The ionization energy of Sr is 549 kJ/mol. The ionization energy of the Cs atom is 376 kJ/mol. Pr's ionization energy is 528 kJ/mol. The measured ionization energy of O is 1314 kJ/mol.